{"compound": "NbMo3", "space_group": "P2/m", "method": "SevenNet-l3i5 (machine-learned potential)", "shear modulus (Hill average) [GPa]": 45.21, "Young's modulus (Hill average) [GPa]": 127.9, "Poisson's ratio (Hill average)": 0.414, "longitudinal speed of sound in a polycrystal [km/s]": 5.662, "transverse speed of sound in a polycrystal [km/s]": 2.167, "elastic Debye temperature [K]": 287.9}
{"compound": "BaMg2Tl2", "space_group": "I4/mmm", "system": "element: Ba", "method": "PET-MAD, harmonic, on a structure that the potential relaxed and DFT didn't", "lowest optical phonon at Γ (negative if imaginary) by a learned potential [cm⁻¹]": 19, "highest phonon at Γ without the LO shift by a learned potential [cm⁻¹]": 221, "lowest phonon among the waves that double the cell (negative if imaginary) by a learned potential [cm⁻¹]": -8, "most imaginary phonon (negative, or 0 if there is none) by a learned potential [cm⁻¹]": -8, "top of the phonon spectrum by a learned potential [cm⁻¹]": 237}
{"compound": "delafossite LaCuO2", "space_group": "R-3m", "method": "PBEsol", "remark": "without LO-TO splitting", "highest zone-center phonon [cm⁻¹]": 653, "observed": "highest zone-centre phonon = 652 cm⁻¹ (3-layer polytype, powder, Raman)"}
{"compound": "ordered Hf0.5Zr0.5N", "space_group": "P4/mmm", "system": "on the lattice of HfZrC2", "method": "optB88-vdW", "density of states within about 0.2 eV of the Fermi level [states/eV per atom]": 0.348, "mean Fermi velocity [10⁵ m/s]": 9.282}